β-ZrSi in Cmcm, at 600 K
functional: r²SCAN
remark: metallic, and in good metals electrons carry most of the heat; by r2SCAN, their part is 55 W/(m K) at 300 K; the lattice part leaves out scattering by electrons, so may be too high
lattice thermal conductivity: 17 W/(m K)
isotopically pure lattice thermal conductivity: 18 W/(m K)
lattice thermal conductivity in 100 nm grains: 10 W/(m K)
lattice thermal diffusivity: 7.4 mm²/s
isochoric heat capacity: 2.27 MJ/(m³ K)
heat capacity weighted anharmonic linewidth percent of frequency: 0.75

La$_3$V$_2$N$_6$ in I4/mmm, No. 139, (103) surface plane, terminated by La over 2 N
functional: r²SCAN
outer atoms move out from slab middle (La): -0.18 Å

YPt$_2$Zn$_5$ in Immm, No. 71
functional: r²SCAN
colour CIELAB (L*): 86
colour CIELAB (a*): 3
colour CIELAB (b*): 6
colour CIELAB (C*): 7

BiCrS$_2$ in P2$_1$/m, No. 11
functional: r²SCAN+rVV10
states at Fermi level with spin-orbit coupling: 0.15 per eV per atom

BeCdSn2As4 in I-4
functional: r²SCAN+rVV10
volume: 24.8 Å³ per atom

Hg$_2$Al$_3$ in P$\bar{3}$m1, No. 164
functional: PET-OMAD-S (machine-learned potential)
remark: without LO-TO splitting
highest zone-center phonon frequency: 227 cm⁻¹

Chevrel phase CdMo$_6$Se$_8$
functional: r²SCAN
resistivity times mean free path along worst axis: 49.9 ×10⁻¹⁶ Ω m²

CdZn$_2$Te$_3$ in Cc, No. 9, substitutional copper on the cadmium site ($\mathrm{Cu_{Cd}}$), substitution level 1/6
functional: GGA-PBEsol
substitution energy: 1.14 eV

B1 zinc telluride
functional: GGA-PBEsol
volume: 22.7 Å³ per atom
measured: ZnTe (F-43m): volume = 28.22 Å³/atom (diffraction)

Pr$_3$Tl in Pm$\bar{3}$m, No. 221
functional: r²SCAN
interband ε2 (3 eV): 9.7
interband ε2 (5 eV): 7.5

LaGaGe in Cc
functional: r²SCAN
volume: 23.4 Å³ per atom

Fr$_2$TcF$_6$ in Fm$\bar{3}$m, No. 225
functional: HSE
computed band gap: 4.45 eV